* zinc-blende cadmium sulfide (CdS): PET-OMAD-S (machine-learned potential) mean linear thermal expansion coefficient at 300 K 3.493 10⁻⁶/K, mean Grüneisen parameter at 300 K 0.406, heat capacity at constant pressure at 300 K 46.42 J/(mol K), entropy at 298.15 K 72.96 J/(mol K) [experiment: CdS (P63mc): Grüneisen parameter 0.49 (298 K), heat capacity 47.6 J/(mol K) (300 K); CdS (hexagonal, P63mc): linear thermal expansion coefficient 4 10⁻⁶/K (300 K); CdS (wurtzite, P63mc): standard entropy 71 J/(mol K) (298 K)]
* gray tin (tin) (Sn), under 2 GPa pressure: GGA-PBEsol mean linear thermal expansion coefficient at 300 K 2.736 10⁻⁶/K, mean Grüneisen parameter at 300 K 0.352, heat capacity at constant pressure at 300 K 24.11 J/(mol K), entropy at 298.15 K 43.54 J/(mol K) [experiment: Sn (Fd-3m) at ambient pressure: linear thermal expansion coefficient 4.7 10⁻⁶/K (295 K, X-ray powder diffraction), standard entropy 44.1 J/(mol K) (298.15 K, evaluated compilation); Sn (I41/amd) at ambient pressure: Grüneisen parameter 2.027 (derived from tabulated expansion, bulk modulus, density and specific heat); Sn (α (grey tin), Fd-3m) at ambient pressure: heat capacity 6.16 cal/(mol K)]
* fcc silver (Ag): GGA-PBEsol mean linear thermal expansion coefficient at 300 K 16.68 10⁻⁶/K, mean Grüneisen parameter at 300 K 2.445, heat capacity at constant pressure at 300 K 25.31 J/(mol K), entropy at 298.15 K 41.22 J/(mol K) [experiment: linear thermal expansion coefficient 19.2 10⁻⁶/K (298 K), Grüneisen parameter 2.38 (fcc, 293 K), heat capacity 25.4 J/(mol K) (fcc, 298 K), standard entropy 43 J/(mol K) (cubic, 298 K)]
* CsCl-type cesium iodide (CsI) in Pm-3m: GGA-PBEsol mean linear thermal expansion coefficient at 300 K 50.21 10⁻⁶/K, mean Grüneisen parameter at 300 K 2.144, heat capacity at constant pressure at 300 K 54.44 J/(mol K), entropy at 298.15 K 122.84 J/(mol K) [experiment: linear thermal expansion coefficient 48.3 10⁻⁶/K, Grüneisen parameter 1.94 (CsCl type, 286 K, from expansion, bulk modulus and heat capacity, ultrasonic pulse), heat capacity 52 J/(mol K) (300 K), standard entropy 127 J/(mol K) (298 K)]
* indium antimonide-I (InSb): GGA-PBEsol mean linear thermal expansion coefficient at 300 K 5.330 10⁻⁶/K, mean Grüneisen parameter at 300 K 0.590, heat capacity at constant pressure at 300 K 48.50 J/(mol K), entropy at 298.15 K 88.82 J/(mol K) [experiment: linear thermal expansion coefficient 5.37 10⁻⁶/K (295 K), Grüneisen parameter 0.8, heat capacity 49 J/(mol K) (273 K), standard entropy 86.2 J/(mol K) (298.15 K, evaluated compilation)]
* cubic sodium (Na) in Im-3m: DFT-LDA (remark: doubtful) mean linear thermal expansion coefficient at 300 K 54.86 10⁻⁶/K, mean Grüneisen parameter at 300 K 1.215, heat capacity at constant pressure at 300 K 26.31 J/(mol K), entropy at 298.15 K 48.19 J/(mol K) [experiment: linear thermal expansion coefficient 72 10⁻⁶/K (bcc, 273 to 373 K), Grüneisen parameter 1.25 (293 K, from expansion), heat capacity 28.3 J/(mol K) (298 K), standard entropy 12.2 cal/(mol K) (298 K, heat capacity integration)]
* villiaumite (sodium fluoride) (NaF): DFT-LDA mean linear thermal expansion coefficient at 300 K 26.08 10⁻⁶/K, mean Grüneisen parameter at 300 K 1.523, heat capacity at constant pressure at 300 K 45.88 J/(mol K), entropy at 298.15 K 47.32 J/(mol K) [experiment: linear thermal expansion coefficient 36 10⁻⁶/K (NaCl type), Grüneisen parameter 1.499 (rock salt, 295 K, from expansion, bulk modulus, heat capacity), heat capacity 47 J/(mol K) (288 to 326 K, mean over the temperature range), standard entropy 12.26 cal/(mol K) (villiaumite, 298.15 K)]
* zinc-blende ZnS in F-43m: PET-OMAD-S (machine-learned potential) mean linear thermal expansion coefficient at 300 K 6.306 10⁻⁶/K, mean Grüneisen parameter at 300 K 0.738, heat capacity at constant pressure at 300 K 45.22 J/(mol K), entropy at 298.15 K 58.84 J/(mol K) [experiment: linear thermal expansion coefficient 6.6 10⁻⁶/K (zinc blende, 298 K), Grüneisen parameter -0.14 (zincblende, low-temperature limit, from thermal expansion), heat capacity 10.8 cal/(mol K) (sphalerite, 298 K), standard entropy 57.7 J/(mol K) (298 K, more stable of two crystalline forms)]
* B1 calcium oxide (CaO), under 16 GPa pressure: DFT-LDA mean linear thermal expansion coefficient at 300 K 5.971 10⁻⁶/K, mean Grüneisen parameter at 300 K 1.283, heat capacity at constant pressure at 300 K 39.56 J/(mol K), entropy at 298.15 K 32.70 J/(mol K) [experiment: CaO (Fm-3m) at ambient pressure: linear thermal expansion coefficient 13 10⁻⁶/K (ceramic, 293 to 1273 K), Grüneisen parameter 1.27, standard entropy 39.75 J/(mol K); CaO (lime, Fm-3m) at ambient pressure: heat capacity 42.8 J/(mol K) (298 K)]
* rock-salt lithium chloride (LiCl) in Fm-3m, under 7.5 GPa pressure: GGA-PBEsol mean linear thermal expansion coefficient at 300 K 19.73 10⁻⁶/K, mean Grüneisen parameter at 300 K 1.505, heat capacity at constant pressure at 300 K 44.54 J/(mol K), entropy at 298.15 K 46.22 J/(mol K) [experiment: LiCl (Fm-3m) at ambient pressure: Grüneisen parameter 1.52 (298 K, thermal expansion), heat capacity 47.99 J/(mol K) (298 K), standard entropy 59.33 J/(mol K) (298.15 K); LiCl (NaCl structure, Fm-3m) at ambient pressure: linear thermal expansion coefficient 43.7 10⁻⁶/K (300 K, dilatometer)]
* cubic Y4P3S in Pm-3m: GGA-PBEsol mean linear thermal expansion coefficient at 300 K 9.225 10⁻⁶/K, mean Grüneisen parameter at 300 K 1.506, heat capacity at constant pressure at 300 K 185.44 J/(mol K), entropy at 298.15 K 221.44 J/(mol K)
* rock-salt lead selenide (PbSe): PET-OMAD-S (machine-learned potential) mean linear thermal expansion coefficient at 300 K 21.85 10⁻⁶/K, mean Grüneisen parameter at 300 K 2.177, heat capacity at constant pressure at 300 K 51.32 J/(mol K), entropy at 298.15 K 105.00 J/(mol K) [experiment: linear thermal expansion coefficient 19 10⁻⁶/K (298 K), Grüneisen parameter 1.65 (NaCl type), heat capacity 50.3 J/(mol K) (NaCl type, 300 K), standard entropy 106.7 J/(mol K) (298.15 K, second-law value extrapolated from high temperature, electrochemical cell EMF)]
* AlN in Fm-3m: DFT-LDA mean linear thermal expansion coefficient at 300 K 6.452 10⁻⁶/K, mean Grüneisen parameter at 300 K 1.660, heat capacity at constant pressure at 300 K 31.82 J/(mol K), entropy at 298.15 K 19.788 J/(mol K) [experiment: AlN (P63mc): linear thermal expansion coefficient 2.56 10⁻⁶/K (295 K, compiled room-temperature measurements), standard entropy 20.2 J/(mol K) (298.15 K, evaluated compilation); AlN (wurtzite, P63mc): heat capacity 30 J/(mol K) (300 K)]
* rock-salt zinc oxide (ZnO): PET-OMAD-S (machine-learned potential) mean linear thermal expansion coefficient at 300 K 18.08 10⁻⁶/K, mean Grüneisen parameter at 300 K 2.602, heat capacity at constant pressure at 300 K 45.06 J/(mol K), entropy at 298.15 K 48.34 J/(mol K) [experiment: ZnO (Fm-3m): linear thermal expansion coefficient 15.9 10⁻⁶/K (nanostructure, 298 K, X-ray powder diffraction); ZnO (P63mc): Grüneisen parameter 0.81, standard entropy 43.64 J/(mol K) (single crystal, 298.15 K, calorimetry); ZnO (zincite, P63mc): heat capacity 40.25 J/(mol K) (298 K)]
* YCu in Pm-3m: PET-OMAD-S (machine-learned potential) mean linear thermal expansion coefficient at 300 K 14.16 10⁻⁶/K, mean Grüneisen parameter at 300 K 1.528, heat capacity at constant pressure at 300 K 49.58 J/(mol K), entropy at 298.15 K 85.12 J/(mol K)
* zinc-blende ZnSe in F-43m, under 2 GPa pressure: GGA-PBEsol mean linear thermal expansion coefficient at 300 K 5.364 10⁻⁶/K, mean Grüneisen parameter at 300 K 0.669, heat capacity at constant pressure at 300 K 47.20 J/(mol K), entropy at 298.15 K 71.48 J/(mol K) [experiment: ZnSe (F-43m) at ambient pressure: linear thermal expansion coefficient 7.2 10⁻⁶/K (CVD), standard entropy 16.8 cal/(mol K) (298 K); ZnSe (sphalerite, F-43m) at ambient pressure: heat capacity 49 J/(mol K); ZnSe (zincblende, F-43m) at ambient pressure: Grüneisen parameter 0 (low-temperature limit, from thermal expansion)]
* zinc-blende indium arsenide (InAs): PET-OMAD-S (machine-learned potential) mean linear thermal expansion coefficient at 300 K 6.099 10⁻⁶/K, mean Grüneisen parameter at 300 K 0.704, heat capacity at constant pressure at 300 K 47.78 J/(mol K), entropy at 298.15 K 78.40 J/(mol K) [experiment: linear thermal expansion coefficient 4.7 10⁻⁶/K (sphalerite, 300 K), Grüneisen parameter 0.57 (high-temperature value, thermal expansion), heat capacity 47.4 J/(mol K) (300 K), standard entropy 17.85 cal/(mol K) (298 K)]
* cubic BaHg in Pm-3m: GGA-PBEsol mean linear thermal expansion coefficient at 300 K 21.90 10⁻⁶/K, mean Grüneisen parameter at 300 K 1.543, heat capacity at constant pressure at 300 K 52.08 J/(mol K), entropy at 298.15 K 119.20 J/(mol K)
* MgAgSb in F-43m: PET-OMAD-S (machine-learned potential) mean linear thermal expansion coefficient at 300 K 19.83 10⁻⁶/K, mean Grüneisen parameter at 300 K 2.079, heat capacity at constant pressure at 300 K 74.79 J/(mol K), entropy at 298.15 K 121.65 J/(mol K) [experiment: linear thermal expansion coefficient 21 10⁻⁶/K (300 to 693 K, high-temperature powder X-ray diffraction)]
* face-centered cubic rhodium (Rh), under 20 GPa pressure: PET-OMAD-S (machine-learned potential) mean linear thermal expansion coefficient at 300 K 4.534 10⁻⁶/K, mean Grüneisen parameter at 300 K 1.816, heat capacity at constant pressure at 300 K 23.10 J/(mol K), entropy at 298.15 K 26.79 J/(mol K) [experiment: Rh (Fm-3m) at ambient pressure: heat capacity 25.4 J/(mol K) (293 to 373 K); Rh (close-packed, Fm-3m) at ambient pressure: Grüneisen parameter 2.3; Rh (fcc, Fm-3m) at ambient pressure: linear thermal expansion coefficient 8.4 10⁻⁶/K, standard entropy 7.53 cal/(mol K)]
* monoclinic BaSrMg4Sb4 in C2/m: GGA-PBEsol mean linear thermal expansion coefficient at 300 K 13.75 10⁻⁶/K, mean Grüneisen parameter at 300 K 1.282, heat capacity at constant pressure at 300 K 242.0 J/(mol K), entropy at 298.15 K 384.1 J/(mol K)
* trigonal Y3TlZn2 in P-3m1: GGA-PBEsol mean linear thermal expansion coefficient at 300 K 11.86 10⁻⁶/K, mean Grüneisen parameter at 300 K 1.353, heat capacity at constant pressure at 300 K 151.74 J/(mol K), entropy at 298.15 K 266.88 J/(mol K)
* rhombohedral NbMo2B6 in R-3m: PET-OMAD-S (machine-learned potential) mean linear thermal expansion coefficient at 300 K 9.645 10⁻⁶/K, mean Grüneisen parameter at 300 K 2.405, heat capacity at constant pressure at 300 K 156.06 J/(mol K), entropy at 298.15 K 144.72 J/(mol K)
* KF in Fm-3m: GGA-PBE mean linear thermal expansion coefficient at 300 K 36.28 10⁻⁶/K, mean Grüneisen parameter at 300 K 1.626, heat capacity at constant pressure at 300 K 50.00 J/(mol K), entropy at 298.15 K 68.98 J/(mol K) [experiment: linear thermal expansion coefficient 31.7 10⁻⁶/K (295 K, compiled room-temperature measurements), Grüneisen parameter 1.48 (expansion), heat capacity 49.04 J/(mol K) (298 K), standard entropy 15.9 cal/(mol K) (298 K)]